Calculated properties

FeO (space group I4/mmm) by r²SCAN+U => largest site-resolved magnetic moment 3.37 μB, J_s 0.00 T, energy by which FM order is favored over the best competing order -59.4 meV per magnetic atom; vs expt.: FeO (Fm-3m): ordered moment 4.03 μB (for Fe, for the composition Fe₀.₉₉O, at 8 K, by neutron diffraction, on a powder)
FeCrTe₅ (space group P2₁/c) by r²SCAN+rVV10 => largest site-resolved magnetic moment 3.18 μB, J_s 0.00 T, absolute value of the spin polarization at E_F 0.00 %, energy by which FM order is favored over the best competing order -32.2 meV per magnetic atom
YC (space group Pna2₁) by r²SCAN+rVV10 (remark: the magnetic order is undecided) => largest site-resolved magnetic moment 0.02 μB, J_s 0.01 T, absolute value of the spin polarization at E_F 20 %
W₂MoN₅ (space group P3) by r²SCAN => largest site-resolved magnetic moment 1.15 μB, J_s 0.00 T, absolute value of the spin polarization at E_F 0.00 %